Simulation summary

With r2SCAN+U, we obtain for Mn3O4F2 (space group C2/m, monoclinic) a Pugh's ductility index (B/G) of 2.38, a speed of longitudinal sound waves of 7.81 km s⁻¹, a transverse elastic wave velocity v_t of 4.05 km s⁻¹, an average speed of sound of 4.54 km s⁻¹, a Debye temperature θ_D of 622 K and a theoretical minimum κ_L of 1.9 W/(m K).

With r2SCAN, we obtain for ZnGa2Al4 (space group P21/m, monoclinic) a reflectivity for light of wavelength 450 nm of 91 %, a reflectivity for light of wavelength 550 nm of 91 %, a reflectivity for light of wavelength 633 nm of 91 % and a reflectivity for light of wavelength 650 nm of 91 %.

Calculations on AgInSe (space group Cmcm, orthorhombic) (lattice fixed to that of KInSe) with r2SCAN yield a lowest zone-centre optic mode frequency (negative when imaginary) of -80.18 cm^-1.

With r2SCAN+rVV10, we obtain for a GaAs (111)B/cubic CdS (111)A junction, coincidence cell 3 (remark: not checked against measurements) a valence-band offset (GaAs minus CdS) of 1.50 eV and a conduction-band offset (GaAs minus CdS) of 0.90 eV.

Calculations on NaTl2CrF6 (space group Fm-3m, cubic) with r2SCAN+U yield a volume magnetization μ_0M of 0.23 T.

Calculations on VCrMnRu (space group F-43m, cubic) with r2SCAN yield a formation energy from the elements of -0.2 eV per atom.

With r2SCAN, we obtain for YNiCu2Ga (space group Imm2, orthorhombic) a number of 4d electrons per yttrium atom in filled states of 2.1, a centroid of the occupied Y 4d PDOS (E_F = 0) of -2.51 eV, a number of 3d electrons per nickel atom in filled states of 8.9, a centroid of the occupied Ni 3d PDOS (E_F = 0) of -1.86 eV, a number of 3d electrons per copper atom in filled states of 9.7 and a centroid of the occupied Cu 3d PDOS (E_F = 0) of -3.30 eV.

Measurements on LiZnP (F-43m) find a volume of 16.08 Å³/atom (diffraction). Calculations on LiZnP (space group F-43m) with RPBE yield a cell volume per atom of 16 Å^3/atom.

Calculations on Ti5B6 (space group Cmmm, orthorhombic) with r2SCAN yield a second-order elastic constant C11 of 586 GPa, a second-order elastic constant C12 of 53.6 GPa, a second-order elastic constant C13 of 92.4 GPa, a second-order elastic constant C22 of 501 GPa, a second-order elastic constant C23 of 113 GPa and a second-order elastic constant C33 of 435 GPa.

With r2SCAN, we obtain for the (0 1 1) surface of Gd11Al20SbO48 (space group F222, orthorhombic) a γ_surf of 1.5 J/m².

With r2SCAN, we obtain for Y2Cu3InGa4 (space group P-4m2) a plasma energy ħω_p of 5.17 eV, a √⟨v_F²⟩ of 7.52 ×10⁵ m/s, a ρ_0λ product of 14.5 ×10⁻¹⁶ Ω m², a lowest plasma frequency ω_p of 4.27 eV, a largest principal value of ω_p of 5.57 eV and a product of resistivity and electron mean free path along the most favourable axis of 12.6 ×10⁻¹⁶ Ω m².

With r2SCAN with HSE06 band edges, we obtain for the point defect Sb_Ge in CaGe(BO3)2 (space group R-3, rhombohedral) an emission FWHM at 300 K for hole capture in charge state -1 of 0.83 eV.

Calculations on CB electrons in ordered CuIn0.5Ga0.5Te2 (space group I-42m, tetragonal) with HSE06 + SOC yield a Seebeck coefficient α for a doping density of 1e+18/cm³ at 300 K of -353 μV/K, a Seebeck coefficient α for a doping density of 1e+19/cm³ at 300 K of -168 μV/K and a Seebeck coefficient α for a doping density of 1e+20/cm³ at 300 K of -50 μV/K.

Calculations on Sc4CuAgGa2 (space group R-3m, rhombohedral) with r2SCAN yield a plasma energy ħω_p of 3.43 eV, a √⟨v_F²⟩ of 4.05 ×10⁵ m/s, a ρ_0λ product of 17.5 ×10⁻¹⁶ Ω m², a lowest plasma frequency ω_p of 3.41 eV, a largest principal value of ω_p of 3.47 eV and a product of resistivity and electron mean free path along the most favourable axis of 17.3 ×10⁻¹⁶ Ω m².

Calculations on Ba4Fe2S4I5 (space group I4/m, tetragonal) with r2SCAN yield a bulk modulus B_0 of 28 GPa.

Calculations on a HfTe2 contact to 1L-α-In2Se3 (octahedral In down) with r2SCAN+rVV10 yield a W_ad (unrelaxed) of 0.284 J/m², an interfacial spacing of 3.302 angstrom, a WF of the contact of 4.893 eV and a shift of the vacuum level caused by the 2D overlayer of -0.951 eV.